Computed values

At the DFT (r2SCAN) level, NiSi (nickel monosilicide) (Pmmn) shows a maximum phonon wavenumber of 441 cm⁻¹, an average phonon frequency of 253 cm⁻¹, a Debye temperature from the mean phonon frequency of 486 K, a maximum phonon gap of 26 cm⁻¹, a zero-point energy correction of 47.1 meV per atom and a specific isochoric heat capacity cv at T = 298 K of 0.503 kJ/(kg K). In the lab, NiSi (Pnma) shows a Debye temperature of 497 K (single crystal, calorimetric, T^3 term of the low-temperature specific heat).

At the r2SCAN+U level, NaMo2P3O12 (C2) shows an energy separation to the next valence band of the same spin of 0.00 eV.

At the DFT (r2SCAN) level, Ru2Ta (Cmmm) shows a V/N of 15 Å^3/atom.

At the DFT (r2SCAN) level, Be2Zn3Se4Te (R3m) (-2% biaxial strain in the (11-20) plane) shows a softest optical mode frequency at q = 0 (negative if unstable) of 40.21 cm⁻¹.

At the r2SCAN+rVV10 level, InRbS2 (I4/mcm) shows a conduction-band effective mass parallel to the ab plane of 0.40 m0 and a me*[001] of 0.23 m0.

According to r2SCAN+rVV10, a neutral Cu vacancy in CsCu2Br3 (Cmcm) (Cu-rich) has a defect formation energy of -0.2 eV.

According to MACE-MPA-0 (machine-learned potential), Al3Pt2Ru2Ti (P4mm) has a V/N of 14 Å^3/atom.

According to DFT (r2SCAN), CdNaSbS3 (C2/c) has a Frohlich constant for electrons of 1.39, an electron polaron binding energy of 40 meV, a polaron effective mass m*p (electron) of 0.64 m0, a Frohlich coupling strength for holes of 2.28, a binding energy of the hole polaron of 66 meV and a polaron effective mass mp* (holes) of 2.1 m0.